| Compound | Method | Result | observed |
|---|---|---|---|
| InTe-II | DFT (LDA) | atomic volume 28 Å^3/atom | volume 29.22 Å³/atom (diffraction) |
| Fd-3m PrMg2(111)/Pnma PtSi(100) interface | r²SCAN+rVV10 | separation work 3.19 J/m²; shortest interatomic distance across the interface 2.63 Å; interfacial contact potential -1.87 eV | - |